Formula; Symmetry; System; Functional; SCPH static-limit frequency of the lowest superlattice phonon at 300 K with a potential corrected to the PBEsol level [cm⁻¹]; Static frequency of the softest cell-doubling phonon at 300 K (SCPH, PBEsol-corrected potential) [cm⁻¹]; Static frequency ω of the lowest-lying q = 0 optical phonon at T = 300 K by SCPH on a PBEsol-corrected potential [cm⁻¹]; Static frequency of the lowest zone-center optical phonon, if polar, at 300 K (SCPH, PBEsol-corrected potential) [cm⁻¹]; σ^A (300 K, SCPH, PBEsol-corrected MLIP); Average atomic volume at 300 K calculated within SCPH on a PBEsol-corrected potential [Å3/atom]; lab value
Li3BN2; C2/m, No. 12; temperature: 300; self-consistent phonons (a learned potential corrected by PBEsol, on DFT's structure as the potential relaxed it when warm); 58; 65; 136; 136; 0.24; 9.38; Li3BN2 (P42/mnm): volume = 9.45 Å³/atom (diffraction)